| Crystal | Space group | Case | Functional | Average volume per atom [Å³/atom] | expt. |
|---|---|---|---|---|---|
| lithium yttrium sulfide LiYS2 | P4/mmm | - | vdW-DF3-opt1 | 20 | - |
| HLuTe | P-6m2 | - | PET-OMat-S (machine-learned potential) | 18 | - |
| In6AlAs2Sb5 | Cm | - | r2SCAN meta-GGA | 32 | - |
| KCuO | I4/mmm | +3% biaxial strain in the (001) plane | SOGGA | 20 | unstrained KCuO (I4/mmm): volume 19.82 Å³/atom (diffraction) |
| C8H6N4O2 | P2_1/c | - | r2SCAN+rVV10 | 9 | - |
| TiAg8 | I4/mmm | - | SevenNet-0 (machine-learned potential) | 18 | - |
| AuSBr | P-1 | - | PET-MAD-S 1.6+D3(BJ) (machine-learned potential) | 26 | - |
| Ti3Mo3Sb2 | R32 | - | r2SCAN meta-GGA | 17 | - |